bismuth selenide bromide (space group P3m1, no. 156) | HSE06 | calculated minimum direct energy gap: 1.87 eV [measured: BiSeBr (Pnma): smallest direct gap = 1.54 eV (film, room-temperature photoluminescence peak)]
beryllium polyphosphate (space group P6<sub>2</sub>22, no. 180) | r²SCAN | calculated minimum direct energy gap: 7.17 eV
lithium beryllium silicate (space group Pc, no. 7) | HSE06 | calculated minimum direct energy gap: 8.32 eV | theoretical density: 2.72 g/cm^3 | energy relative to competing phases: -34 meV atom⁻¹ [measured: density = 2.69 g/cm³ (liberite, from X-ray cell)]
TbIG (TbIG) | r²SCAN+U (remark: 4f levels left out) | calculated minimum direct energy gap: 2.32 eV
LiTlCl<sub>2</sub> (space group P6<sub>3</sub>mc, no. 186) | HSE06 | calculated minimum direct energy gap: 4.36 eV
Ca<sub>3</sub>Ru(CN)<sub>4</sub> (space group P-1, no. 2) | r²SCAN+rVV10 | calculated minimum direct energy gap: 1.05 eV
scandium sesquiselenide (space group Fddd, no. 70) | r²SCAN+rVV10 | calculated minimum direct energy gap: 0.90 eV [measured: band gap = 2.13 eV]
BeInPO<sub>4</sub> (space group Pna2<sub>1</sub>, no. 33) | HSE06 | calculated minimum direct energy gap: 3.49 eV